Computed values

With PET-OMAD-S (machine-learned potential), we obtain for tetragonal PtS (under 10 GPa pressure) a GH of 25.88 GPa, a VRH Young's modulus of 74.20 GPa, a single-crystal elastic constant C11 of 224.4 GPa, a single-crystal elastic constant C12 of 113.0 GPa, a single-crystal elastic constant C13 of 195.5 GPa and a single-crystal elastic constant C33 of 405.8 GPa. Calculations on scheelite-type NaO4I in I41/a with DFT-PBEsol yield a GH of 16.17 GPa, a VRH Young's modulus of 41.40 GPa, a single-crystal elastic constant C11 of 57.73 GPa, a single-crystal elastic constant C12 of 19.38 GPa and a single-crystal elastic constant C13 of 19.33 GPa. Calculations on Rb3TaO8 in I-42m with PET-OMAD-S (machine-learned potential) yield a GH of 10.99 GPa, a VRH Young's modulus of 29.66 GPa, a single-crystal elastic constant C11 of 62.75 GPa, a single-crystal elastic constant C12 of 33.14 GPa, a single-crystal elastic constant C13 of 20.33 GPa and a single-crystal elastic constant C33 of 37.39 GPa. With PET-OMAD-S (machine-learned potential), we obtain for PbSnSe2 in No. 166 a GH of 22.23 GPa, a VRH Young's modulus of 57.52 GPa, a single-crystal elastic constant C11 of 75.88 GPa, a single-crystal elastic constant C12 of 23.53 GPa, a single-crystal elastic constant C13 of 39.68 GPa and a single-crystal elastic constant C33 of 60.06 GPa. Calculations on YSeH in No. 187 (+0.8% uniaxial strain parallel to [11-20]) with DFT-PBEsol yield a GH of 69.64 GPa, a VRH Young's modulus of 165.7 GPa, an energy relative to the unstrained structure of 0.473 meV per atom, a uniaxial stress σ (positive in tension) of 1.289 GPa and a νH of 0.189. With PET-OMAD-S (machine-learned potential), we obtain for YScN2 in P3m1 a GH of 53.31 GPa, a VRH Young's modulus of 141.8 GPa, a single-crystal elastic constant C11 of 193.2 GPa, a single-crystal elastic constant C12 of 145.9 GPa, a single-crystal elastic constant C13 of 92.38 GPa and a single-crystal elastic constant C33 of 207.7 GPa. With PET-OMAD-S (machine-learned potential), we obtain for RbLiSe in No. 129 a GH of 14.48 GPa, a VRH Young's modulus of 35.88 GPa, a single-crystal elastic constant C11 of 46.50 GPa, a single-crystal elastic constant C12 of 10.85 GPa, a single-crystal elastic constant C13 of 14.60 GPa and a single-crystal elastic constant C33 of 33.88 GPa. With PET-OMAD-S (machine-learned potential), we obtain for Sc2AsP in No. 123 a GH of 54.72 GPa, a VRH Young's modulus of 136.6 GPa, a Γ-point frequency of the computational cell's topmost phonon branch of 284.1 1/cm, an alloy formation enthalpy from the Fm-3m parent compounds ScAs and ScP of 10.12 meV per atom, a νH of 0.248 and a longitudinal sound velocity vl (polycrystalline) of 6.175 km s⁻¹. In experiments on GaSb (F-43m), the shear modulus is 34 GPa (polycrystal, 298 K), the Young's modulus is 85 GPa (polycrystal, 298 K), the C11 is 88.5 GPa (ZnS type, single crystal, adiabatic), the C12 is 40.4 GPa (cubic, 298 K), the C44 is 43.3 GPa (cubic, 298 K) and the Poisson's ratio is 0.3 (sphalerite). With DFT-PBEsol, we obtain for GaSb a GH of 30.86 GPa, a VRH Young's modulus of 77.27 GPa, a single-crystal elastic constant C11 of 81.15 GPa, a single-crystal elastic constant C12 of 37.22 GPa, a single-crystal elastic constant C44 of 38.76 GPa and a νH of 0.252. With PET-MAD-S 1.6 (machine-learned potential), we obtain for TiAgAl2 in No. 123 a GH of 41.01 GPa, a VRH Young's modulus of 106.8 GPa, a single-crystal elastic constant C11 of 172.0 GPa, a single-crystal elastic constant C12 of 40.11 GPa, a single-crystal elastic constant C13 of 76.51 GPa and a single-crystal elastic constant C33 of 94.05 GPa. With DFT-PBE, we obtain for Sc3BTl in No. 221 (remark: doubtful: differences from other cells or methods may come from unequal k-meshes, smearings or other settings) a GH of 54.21 GPa, a VRH Young's modulus of 131.6 GPa, a single-crystal elastic constant C11 of 159.1 GPa, a single-crystal elastic constant C12 of 35.34 GPa, a single-crystal elastic constant C44 of 49.62 GPa and a νH of 0.214. With SevenNet-0 (machine-learned potential), we obtain for PdTi in No. 123 a GH of 18.15 GPa, a VRH Young's modulus of 52.32 GPa, a single-crystal elastic constant C11 of 144.9 GPa, a single-crystal elastic constant C12 of 138.3 GPa, a single-crystal elastic constant C13 of 143.1 GPa and a single-crystal elastic constant C33 of 245.1 GPa. When KCl (Fm-3m) is measured, the shear modulus is 9.51 GPa (isotropic average of measured elastic constants), the Young's modulus is 25 GPa (cubic, 293 K, polycrystal average from single-crystal data), the C11 is 40.69 GPa (cubic, single crystal, 298 K), the C12 is 6.6 GPa (300 K), the C44 is 6.3 GPa (300 K) and the Poisson's ratio is 0.27 (sylvite). Calculations on KCl with DFT-PBEsol yield a GH of 10.16 GPa, a VRH Young's modulus of 25.90 GPa, a single-crystal elastic constant C11 of 45.12 GPa, a single-crystal elastic constant C12 of 6.15 GPa, a single-crystal elastic constant C44 of 6.37 GPa and a νH of 0.275. Calculations on ZrHfO4 in No. 88 with DFT-PBEsol yield a GH of 76.01 GPa, a VRH Young's modulus of 202.2 GPa, a single-crystal elastic constant C11 of 487.7 GPa, a single-crystal elastic constant C12 of 132.5 GPa and a single-crystal elastic constant C13 of 67.91 GPa. Calculations on TiLi2Al in No. 225 with MACE-MPA-0 (machine-learned potential) yield a GH of 52.15 GPa, a VRH Young's modulus of 117.8 GPa, a single-crystal elastic constant C11 of 92.85 GPa, a single-crystal elastic constant C12 of 33.15 GPa, a single-crystal elastic constant C44 of 75.76 GPa and a νH of 0.130. Calculations on La2SbP in No. 123 with DFT-PBEsol yield a GH of 37.20 GPa, a VRH Young's modulus of 93.84 GPa, a Γ-point frequency of the computational cell's topmost phonon branch of 169.8 1/cm, an alloy formation enthalpy from the Fm-3m parent compounds LaP and LaSb of 92.00 meV per atom, a νH of 0.261 and a longitudinal sound velocity vl (polycrystalline) of 4.412 km s⁻¹.